DFT results

Q: What does r²SCAN, against HSE06's band edges give for interstitial H in In4GeS4 (space group Pa-3)?
A: The H⁺ interstitial formation energy at the valence band edge is -0.32 eV.

Task: estimate the HSE06 + spin-orbit coupling result for black P (space group Cmce, no. 64).
Answer: minimum electron effective mass m*_e,min over all directions 0.14 m₀, m_e* (heaviest direction) 1.2 m₀, conduction-band density-of-states effective mass 0.29 m₀, conduction-band effective DOS at 300 K 3.9e+18 cm⁻³, hole effective mass m_h* 0.25 m₀ and minimum hole effective mass over all directions 0.12 m₀
In experiments on it, the electron mass is 0.38 m_e (black phosphorus, single crystal, cyclotron mass, field perpendicular to ab plane, 10.4 meV, cyclotron resonance) and the hole mass is 0.17 m_e (black, principal component 1).

Task: estimate the r2SCAN result for YCoGe2 (space group Cmcm, no. 63).
Answer: lightness in the CIE L*a*b* color space 69, a* 3, b* -3 and chroma C* 4

Task: estimate the MS-PBEl result for ordered ZrS1.25Te0.75 (space group Pm, no. 6).
Answer: D(E) averaged from about 0.4 eV below to about 0.4 eV above E_F 0.164 states/eV per atom

Q: What does HSE06 + spin-orbit coupling give for the InxGa1−xAs (x = 0.9375)/In0.625Al0.3125Ga0.0625As interface, (001) orientation, at the in-plane lattice constant of In0.75Al0.25As?
A: The conduction band lineup (In0.625Al0.3125Ga0.0625As measured from In0.9375Ga0.0625As) is 0.408 eV, the valence band lineup (In0.9375Ga0.0625As measured from In0.625Al0.3125Ga0.0625As) is 0.183 eV, the calculated bandgap of In0.9375Ga0.0625As is 0.333 eV and the calculated bandgap of In0.625Al0.3125Ga0.0625As is 0.924 eV.

Q: What does r2SCAN give for VFe2Pd9 (space group P4/mmm)?
A: The electric field gradient (EFG) V_zz at vanadium nuclei is -1.77 ×10²¹ V/m², the V quadrupolar asymmetry parameter η_Q is 0.00, the V quadrupolar coupling constant C_Q (absolute value) is 2.23 MHz, the highest zero-field quadrupole resonance frequency of the V nuclei is 0.477 MHz, the electric field gradient (EFG) V_zz at iron nuclei is 0.49 ×10²¹ V/m² and the Fe quadrupolar asymmetry parameter η_Q is 0.00.

Task: estimate the r²SCAN+rVV10 result for a film of tantalum disulfide (0001) on Cu3Sn(021).
Answer: ideal work of separation 1.01 J/m2, shortest nearest-neighbor distance across the interface 2.27 angstrom and work function difference (TaS2 minus Cu3Sn) 1.55 eV

Q: What does r²SCAN with HSE06 band edges give for vanadium incorporated on the Ta sublattice in AgTaO3 (space group R-3c, no. 167) (remark: further charges may be stable)?
A: The E_ZPL (hole capture, initial charge -1) is 1.94 eV, the d_FC (hole capture, initial charge state -1) is 0.70 eV, the avg. phonon energy (h⁺ capture at q = -1) is 80 meV, the classical hole capture barrier (q = -1) is 0.56 eV, the PL peak position for radiative hole capture by the -1 charge state is 1.25 eV and the emission FWHM at 300 K for hole capture in charge state -1 is 0.58 eV.

Task: estimate the HSE06 result for CoIF2 (space group C2/m).
Answer: highest Co on-site moment magnitude within atom-centered spheres 2.65 μB

Q: What does r2SCAN give for B2PAs (space group Pmc2_1, no. 26) (+2.4% equibiaxial strain in (001), other strain components zero)?
A: The minimum optical phonon frequency ω_min at the Γ point (imaginary modes negative) is 145.1 cm⁻¹.

Task: estimate the r2SCAN result for VPdPt2 (space group I4/mmm).
Answer: average partial charge on vanadium by Bader partitioning 1.39 e, average partial charge on palladium by Bader partitioning -0.21 e and average partial charge on platinum by Bader partitioning -0.59 e

Q: What does r2SCAN give for PdAuZn4 (space group C2/m, no. 12)?
A: The electric field gradient (EFG) V_zz at palladium nuclei is 1.82 ×10²¹ V/m², the Pd quadrupolar asymmetry parameter η_Q is 0.98, the Pd quadrupolar coupling constant C_Q (absolute value) is 29.0 MHz and the highest zero-field quadrupole resonance frequency of the Pd nuclei is 7.72 MHz.

Task: estimate the HSE06 result for monoclinic Ga2S3.
Answer: calculated energy band gap 3.06 eV
In experiments on it, the band gap is 3.2 eV.

Task: estimate the r²SCAN+rVV10 with HSE06 band edges result for Sn incorporated on the In sublattice in ScInS3 (space group Cmc2_1, no. 36).
Answer: E_ZPL (hole capture, initial charge -1) 1.51 eV, d_FC (hole capture, initial charge state -1) 0.72 eV, avg. phonon energy (h⁺ capture at q = -1) 24 meV, lower bound on the Huang–Rhys factor S for hole capture in charge state -1 29.8, classical hole capture barrier (q = -1) 0.22 eV and PL peak position for radiative hole capture by the -1 charge state 0.80 eV

Q: What does HSE06 give for SnGeSi4 (space group I-4m2) (+2.4% shear strain between [110] and [001])?
A: The calculated minimum direct band gap is 0.817 eV.

Q: What does HSE06 give for BaGe7P12 (space group R-3, no. 148)?
A: The calculated minimum direct band gap is 1.73 eV and the calculated electronic band gap E_g with SOC included is 1.62 eV.
Measurements on it find a band gap of 1.6 eV (powder, diffuse reflectance).